r²SCAN predicts that Li₂C₂O₄ (P2₁/c) has a heat capacity at constant volume (50 K) of 18.4 J/(mol K), a heat capacity at constant volume (100 K) of 49.6 J/(mol K), a heat capacity at constant volume (200 K) of 95.2 J/(mol K), a heat capacity at constant volume (298 K) of 122.4 J/(mol K), a heat capacity at constant volume (600 K) of 163.2 J/(mol K) and a heat capacity at constant volume (1000 K) of 182.4 J/(mol K).
r²SCAN gives CuGa2AsS2 (I-4m2) a heat capacity at constant volume (50 K) of 39.0 J/(mol K), a heat capacity at constant volume (100 K) of 81.0 J/(mol K), a heat capacity at constant volume (200 K) of 123.0 J/(mol K), a heat capacity at constant volume (298 K) of 136.8 J/(mol K), a heat capacity at constant volume (600 K) of 146.4 J/(mol K) and a heat capacity at constant volume (1000 K) of 148.2 J/(mol K).
r2SCAN+rVV10 gives GaSe (P6̄m2) a heat capacity at constant volume (50 K) of 15.8 J/(mol K), a heat capacity at constant volume (100 K) of 31.8 J/(mol K), a heat capacity at constant volume (200 K) of 43.6 J/(mol K), a heat capacity at constant volume (298 K) of 46.8 J/(mol K), a heat capacity at constant volume (600 K) of 49.2 J/(mol K) and a heat capacity at constant volume (1000 K) of 49.6 J/(mol K). Measurements on GaSe (P-6m2) find a heat capacity of 47.9 J/(mol K) (calorimetry 60-300 K).
r2SCAN+rVV10 gives Bi₂TeSe₂ (R3m) a heat capacity at constant volume (50 K) of 71.0 J/(mol K), a heat capacity at constant volume (100 K) of 105.5 J/(mol K), a heat capacity at constant volume (200 K) of 119.5 J/(mol K), a heat capacity at constant volume (298 K) of 122.0 J/(mol K), a heat capacity at constant volume (600 K) of 124.0 J/(mol K) and a heat capacity at constant volume (1000 K) of 124.5 J/(mol K).
r²SCAN gives CaN (C2/m) a heat capacity at constant volume (50 K) of 5.0 J/(mol K), a heat capacity at constant volume (100 K) of 18.4 J/(mol K), a heat capacity at constant volume (200 K) of 35.0 J/(mol K), a heat capacity at constant volume (298 K) of 41.2 J/(mol K), a heat capacity at constant volume (600 K) of 46.8 J/(mol K) and a heat capacity at constant volume (1000 K) of 48.6 J/(mol K).
r2SCAN+rVV10 predicts that BeI2 (I41/acd) has a heat capacity at constant volume (50 K) of 33.0 J/(mol K), a heat capacity at constant volume (100 K) of 46.5 J/(mol K), a heat capacity at constant volume (200 K) of 60.3 J/(mol K), a heat capacity at constant volume (298 K) of 66.9 J/(mol K), a heat capacity at constant volume (600 K) of 72.6 J/(mol K) and a heat capacity at constant volume (1000 K) of 74.1 J/(mol K). As measured, BeI2 (phase not stated) has a heat capacity of 71.1 J/(mol K) (298 K).
r²SCAN gives SrRhGe3 (I4mm) a heat capacity at constant volume (50 K) of 43.5 J/(mol K), a heat capacity at constant volume (100 K) of 88.0 J/(mol K), a heat capacity at constant volume (200 K) of 113.5 J/(mol K), a heat capacity at constant volume (298 K) of 119.5 J/(mol K), a heat capacity at constant volume (600 K) of 123.5 J/(mol K) and a heat capacity at constant volume (1000 K) of 124.0 J/(mol K).
r²SCAN predicts that Nd₂MoO₁₀Se₂ (P1̄) has a heat capacity at constant volume (50 K) of 58 J/(mol K), a heat capacity at constant volume (100 K) of 140 J/(mol K), a heat capacity at constant volume (200 K) of 236 J/(mol K), a heat capacity at constant volume (298 K) of 286 J/(mol K), a heat capacity at constant volume (600 K) of 344 J/(mol K) and a heat capacity at constant volume (1000 K) of 363 J/(mol K).
r²SCAN predicts that BiP₄O₁₂ (C2/c) has a heat capacity at constant volume (50 K) of 48 J/(mol K), a heat capacity at constant volume (100 K) of 112 J/(mol K), a heat capacity at constant volume (200 K) of 207 J/(mol K), a heat capacity at constant volume (298 K) of 269 J/(mol K), a heat capacity at constant volume (600 K) of 362 J/(mol K) and a heat capacity at constant volume (1000 K) of 398 J/(mol K).
r²SCAN gives Zn₅Y (P6/mmm) a heat capacity at constant volume (50 K) of 53.4 J/(mol K), a heat capacity at constant volume (100 K) of 106.8 J/(mol K), a heat capacity at constant volume (200 K) of 136.2 J/(mol K), a heat capacity at constant volume (298 K) of 143.4 J/(mol K), a heat capacity at constant volume (600 K) of 148.2 J/(mol K) and a heat capacity at constant volume (1000 K) of 148.8 J/(mol K).
r²SCAN gives antipovite (Cu₅O₁₀P₂) a heat capacity at constant volume (50 K) of 54 J/(mol K), a heat capacity at constant volume (100 K) of 131 J/(mol K), a heat capacity at constant volume (200 K) of 236 J/(mol K), a heat capacity at constant volume (298 K) of 298 J/(mol K), a heat capacity at constant volume (600 K) of 377 J/(mol K) and a heat capacity at constant volume (1000 K) of 405 J/(mol K).
r²SCAN predicts that Bi₂NiFeHf₂ (I4̄2d) has a heat capacity at constant volume (50 K) of 49.8 J/(mol K), a heat capacity at constant volume (100 K) of 102.0 J/(mol K), a heat capacity at constant volume (200 K) of 134.4 J/(mol K), a heat capacity at constant volume (298 K) of 142.2 J/(mol K), a heat capacity at constant volume (600 K) of 147.6 J/(mol K) and a heat capacity at constant volume (1000 K) of 148.8 J/(mol K).
r2SCAN+U gives FeCuAg₂F₇ (C2/c) a heat capacity at constant volume (50 K) of 75 J/(mol K), a heat capacity at constant volume (100 K) of 143 J/(mol K), a heat capacity at constant volume (200 K) of 213 J/(mol K), a heat capacity at constant volume (298 K) of 241 J/(mol K), a heat capacity at constant volume (600 K) of 265 J/(mol K) and a heat capacity at constant volume (1000 K) of 271 J/(mol K).
r2SCAN+U gives K₂Fe(SO₄)₂·2H₂O (P1̄) a heat capacity at constant volume (50 K) of 66 J/(mol K), a heat capacity at constant volume (100 K) of 146 J/(mol K), a heat capacity at constant volume (200 K) of 236 J/(mol K), a heat capacity at constant volume (298 K) of 291 J/(mol K), a heat capacity at constant volume (600 K) of 378 J/(mol K) and a heat capacity at constant volume (1000 K) of 418 J/(mol K).
r²SCAN gives SrScRuO6 (P312) a heat capacity at constant volume (50 K) of 36.9 J/(mol K), a heat capacity at constant volume (100 K) of 80.1 J/(mol K), a heat capacity at constant volume (200 K) of 142.2 J/(mol K), a heat capacity at constant volume (298 K) of 175.5 J/(mol K), a heat capacity at constant volume (600 K) of 209.7 J/(mol K) and a heat capacity at constant volume (1000 K) of 218.7 J/(mol K).
r²SCAN predicts that Zr5AgSn3 (P63/mcm) has a heat capacity at constant volume (50 K) of 82.8 J/(mol K), a heat capacity at constant volume (100 K) of 162.0 J/(mol K), a heat capacity at constant volume (200 K) of 205.2 J/(mol K), a heat capacity at constant volume (298 K) of 216.0 J/(mol K), a heat capacity at constant volume (600 K) of 222.3 J/(mol K) and a heat capacity at constant volume (1000 K) of 224.1 J/(mol K).
r²SCAN gives VCa₅N₅ (Pbcm) a heat capacity at constant volume (50 K) of 25 J/(mol K), a heat capacity at constant volume (100 K) of 90 J/(mol K), a heat capacity at constant volume (200 K) of 177 J/(mol K), a heat capacity at constant volume (298 K) of 218 J/(mol K), a heat capacity at constant volume (600 K) of 257 J/(mol K) and a heat capacity at constant volume (1000 K) of 267 J/(mol K).
r²SCAN predicts that IrAlYO₆ (P3̄1c) has a heat capacity at constant volume (50 K) of 20.7 J/(mol K), a heat capacity at constant volume (100 K) of 57.6 J/(mol K), a heat capacity at constant volume (200 K) of 122.4 J/(mol K), a heat capacity at constant volume (298 K) of 162.9 J/(mol K), a heat capacity at constant volume (600 K) of 205.2 J/(mol K) and a heat capacity at constant volume (1000 K) of 216.9 J/(mol K).
r²SCAN predicts that AlInAg₂O₄ (P3̄m1) has a heat capacity at constant volume (50 K) of 36.0 J/(mol K), a heat capacity at constant volume (100 K) of 72.0 J/(mol K), a heat capacity at constant volume (200 K) of 128.0 J/(mol K), a heat capacity at constant volume (298 K) of 157.6 J/(mol K), a heat capacity at constant volume (600 K) of 187.2 J/(mol K) and a heat capacity at constant volume (1000 K) of 195.2 J/(mol K).
r2SCAN+U gives V₃Mn₂O₈ (C2/m) a heat capacity at constant volume (50 K) of 27 J/(mol K), a heat capacity at constant volume (100 K) of 91 J/(mol K), a heat capacity at constant volume (200 K) of 191 J/(mol K), a heat capacity at constant volume (298 K) of 246 J/(mol K), a heat capacity at constant volume (600 K) of 300 J/(mol K) and a heat capacity at constant volume (1000 K) of 315 J/(mol K).
r²SCAN gives GaScS₃ (Pnma) a heat capacity at constant volume (50 K) of 23.0 J/(mol K), a heat capacity at constant volume (100 K) of 58.5 J/(mol K), a heat capacity at constant volume (200 K) of 97.5 J/(mol K), a heat capacity at constant volume (298 K) of 111.0 J/(mol K), a heat capacity at constant volume (600 K) of 121.0 J/(mol K) and a heat capacity at constant volume (1000 K) of 123.5 J/(mol K).
r²SCAN predicts that ZnP₂ (Pna2₁) has a heat capacity at constant volume (50 K) of 12.6 J/(mol K), a heat capacity at constant volume (100 K) of 31.2 J/(mol K), a heat capacity at constant volume (200 K) of 54.3 J/(mol K), a heat capacity at constant volume (298 K) of 63.9 J/(mol K), a heat capacity at constant volume (600 K) of 71.7 J/(mol K) and a heat capacity at constant volume (1000 K) of 73.8 J/(mol K). When ZnP2 (phase not stated) is measured, the heat capacity is 73.2 J/(mol K) (298 K).
r²SCAN gives CsNiC₂N₂Cl (I4/mmm) a heat capacity at constant volume (50 K) of 46.9 J/(mol K), a heat capacity at constant volume (100 K) of 80.5 J/(mol K), a heat capacity at constant volume (200 K) of 119.0 J/(mol K), a heat capacity at constant volume (298 K) of 136.5 J/(mol K), a heat capacity at constant volume (600 K) of 154.0 J/(mol K) and a heat capacity at constant volume (1000 K) of 163.1 J/(mol K).
r²SCAN predicts that Ru2ZrGe (Fm-3m) has a heat capacity at constant volume (50 K) of 18.8 J/(mol K), a heat capacity at constant volume (100 K) of 58.0 J/(mol K), a heat capacity at constant volume (200 K) of 86.0 J/(mol K), a heat capacity at constant volume (298 K) of 93.2 J/(mol K), a heat capacity at constant volume (600 K) of 98.0 J/(mol K) and a heat capacity at constant volume (1000 K) of 99.2 J/(mol K).